First-principles data

Np<sub>3</sub>Te<sub>4</sub> (I-43d, no. 220); r2SCAN+rVV10; V/N: 30.1 Å³/atom; vs measured: volume = 29.71 Å³/atom (diffraction)
Ni<sub>2</sub>MnCr (I4/mmm, no. 139); r²SCAN; 3d-projected local density of states at the Fermi level per eV per chromium atom: 0.78; 3d-projected local density of states at the Fermi level per eV per manganese atom: 0.20; 3d-projected local density of states at the Fermi level per eV per nickel atom: 0.86
Be<sub>2</sub>Cu<sub>2</sub>GeO<sub>5</sub> (P1, no. 1); r²SCAN; net magnetic moment μ: 0.00 μB/atom
AlGaSrTe<sub>4</sub> (P4/nbm, no. 125); HSE; average electron effective mass: 0.20 m₀
Cs<sub>2</sub>PtSe<sub>2</sub>O<sub>6</sub> (C2/m, no. 12); r²SCAN; E above hull: 74 meV/atom; cohesive energy: 3.80 eV per atom; ρ<sub>calc</sub>: 4.97 g cm⁻³; energy of formation including the spin-orbit interaction: -1.143 eV per atom
TaNbW6S12Se4 (Imm2); rVV10; density of electronic states g(E) within roughly 0.4 eV on either side of the Fermi level: 0.224 states/eV per atom
C<sub>16</sub>H<sub>38</sub>Br<sub>2</sub>N<sub>2</sub>O<sub>2</sub> (P-1, no. 2); r2SCAN+rVV10; main component V<sub>zz</sub> of the EFG tensor at O: -14.4 ×10²¹ V/m²; (V<sub>xx</sub> − V<sub>yy</sub>)/V<sub>zz</sub> at the O site: 0.80; O NQCC (absolute value): 8.93 MHz; highest NQR transition frequency for O: 2.44 MHz; main component V<sub>zz</sub> of the EFG tensor at N: -0.196 ×10²¹ V/m²; (V<sub>xx</sub> − V<sub>yy</sub>)/V<sub>zz</sub> at the N site: 0.60
CaMg5Bi4 (P-3m1), electrons; r2SCAN with spin–orbit coupling (remark: The undoped crystal's own electrons and holes change the coefficient by 10 μV/K or more up to 10¹⁹ per cm³ at 300 K, up to 10²⁰ at 600 K and up to 10²⁰ at 900 K, and the second set's often at heavier doping and lower temperature too. Those values hang on the gap, and on giving electrons and holes the same relaxation time. r2SCAN usually makes a gap too narrow. HSE06 gives these bands no gap); 300 K Seebeck coefficient when doped to 1e+18 carriers per cubic centimeter: -74 μV K⁻¹; 300 K Seebeck coefficient when doped to 1e+19 carriers per cubic centimeter: -179 μV K⁻¹; 300 K Seebeck coefficient when doped to 1e+20 carriers per cubic centimeter: -130 μV K⁻¹; 300 K Seebeck coefficient when doped to 1e+21 carriers per cubic centimeter: -18 μV K⁻¹
Mo<sub>3</sub>VTa<sub>2</sub> (R-3m, no. 166); PET-OMAD-S (machine-learned potential); V/N: 16.1 Å³/atom
ZrNiSi (Pnma), (101) surface, ending in ZrSi over Zr; r²SCAN; work function Φ: 3.41 eV
strontium magnesium tetrafluoride (Cmc2<sub>1</sub>, no. 36), O<sub>F</sub> defect, 4a site at (0, 0.08, 0.57); r2SCAN with HSE06 band edges (remark: further charges may be stable); (+2/+1) double donor level above the valence band: 1.09 eV; (+2/+1) double donor level below the conduction band: 8.04 eV; (+1/0) donor level above the valence band: 2.00 eV; (+1/0) donor level below the conduction band: 7.12 eV; (0/-1) acceptor level above the valence band: 4.40 eV; (0/-1) acceptor level below the conduction band: 4.72 eV
C<sub>20</sub>H<sub>10</sub>N<sub>4</sub>O<sub>4</sub> (Cmce, no. 64); r2SCAN+rVV10; main component V<sub>zz</sub> of the EFG tensor at O: -15.5 ×10²¹ V/m²; (V<sub>xx</sub> − V<sub>yy</sub>)/V<sub>zz</sub> at the O site: 0.09; O NQCC (absolute value): 9.59 MHz; highest NQR transition frequency for O: 2.87 MHz